r²SCAN shifted to the HSE06 gap predicts that NpUAc₂O₈ (P-1) has a RI at 589 nm (vibration direction 37° from b) of 2.01, a n (λ = 589 nm, E at 39° to a) of 2.24 and a refractive index at 589 nm at 46° to the c axis of 2.31.

r²SCAN+rVV10 shifted to the HSE06 gap predicts that HgTlCsCl₄ (P2₁/m) has a refractive index along the b axis at 589 nm of 1.89, a refractive index at 589 nm nearly parallel to a* of 1.92 and a refractive index at 589 nm at 3° to the c axis of 2.01.

r²SCAN+rVV10 shifted to the HSE06 gap predicts that Sn₂PbSe₂S (Fmm2) has a n (E ∥ a, λ = 589 nm) of 4.71, a refractive index along the b axis at 589 nm of 5.34 and a refractive index n_c at 589 nm of 5.04.

r²SCAN shifted to the HSE06 gap gives ErHoNa₂S₄ (P2/m) an index of refraction at 589 nm for light polarized perpendicular to the ab-plane of 2.22, a n (E ∥ a, λ = 589 nm) of 2.36 and a refractive index along the b axis at 589 nm of 2.36.

r²SCAN shifted to the HSE06 gap + spin-orbit coupling gives ZrBi₂O₅ (Pnma) a n (E ∥ a, λ = 589 nm) of 2.86, a refractive index along the b axis at 589 nm of 2.88 and a refractive index n_c at 589 nm of 2.64.

r²SCAN+rVV10 shifted to the HSE06 gap gives C20H20N4 (P-1) a RI at 589 nm (vibration direction 38° from b) of 1.56, a RI at 589 nm (vibration direction 55° from b) of 1.80 and a refractive index at 589 nm at 23° to the c axis of 2.04.

r²SCAN+rVV10 shifted to the HSE06 gap gives PbAc₂At₂ (R-3m) a n(E ⊥ c) at 589 nm of 2.99 and a refractive index n_c at 589 nm of 3.56.

r²SCAN+rVV10 shifted to the HSE06 gap gives C₈H₁₈N₃OP (P-1) a refractive index at 589 nm at 38° to the c axis of 1.59, a n (λ = 589 nm, E at 29° to a) of 1.59 and a RI at 589 nm (vibration direction 26° from b) of 1.62.

r²SCAN shifted to the HSE06 gap gives CuPdO2 (Pmna) a n (E ∥ a, λ = 589 nm) of 3.10, a refractive index along the b axis at 589 nm of 2.79 and a refractive index n_c at 589 nm of 2.86.

r²SCAN shifted to the HSE06 gap predicts that calcite-type cadmium carbonate has a n(E ⊥ c) at 589 nm of 1.83 and a refractive index n_c at 589 nm of 1.63. When it is measured, the refractive index is 1.83 (at 589 nm, in the basal plane, tabulated mineral optical data) and the refractive index is 1.612 (otavite, calcite type, at 589 nm, along c).

r²SCAN+U shifted to the HSE06 gap gives Co₃K₄F₁₂ (C2/m) a refractive index at 589 nm at 49° to the c axis of 1.55, a n (λ = 589 nm, E at 30° to a) of 1.57 and a refractive index along the b axis at 589 nm of 1.59.

r²SCAN+U+rVV10 shifted to the HSE06 gap predicts that CrHBr4 (C2/c) has a refractive index along the b axis at 589 nm of 2.02, a refractive index at 589 nm at 33° to the c axis of 2.07 and a n (λ = 589 nm, E at 37° to a) of 2.21.

r²SCAN+U shifted to the HSE06 gap predicts that Ca4Ti4O11 (Pm) has a refractive index along the b axis at 589 nm of 1.88, a n (E ∥ a, λ = 589 nm) of 2.06 and a refractive index n_c at 589 nm of 2.10.

r²SCAN+U shifted to the HSE06 gap gives Fe₁₅O₁₆ (P1) a refractive index at 589 nm at 36° to the c axis of 1.80, a RI at 589 nm (vibration direction 22° from b) of 2.14 and a n (λ = 589 nm, E at 30° to a) of 2.40.

r²SCAN+U shifted to the HSE06 gap predicts that CaFe₄P₄O₁₆ (P-1) has a refractive index at 589 nm at 30° to the c axis of 1.73, a n (λ = 589 nm, E at 41° to a) of 1.79 and a n (λ = 589 nm, E at 50° to a) of 1.80.

r²SCAN shifted to the HSE06 gap predicts that Al₂ZnSe₂S₂ (C2) has a n (E ∥ a, λ = 589 nm) of 2.36, a refractive index along the b axis at 589 nm of 2.37 and an index of refraction at 589 nm for light polarized perpendicular to the ab-plane of 2.39.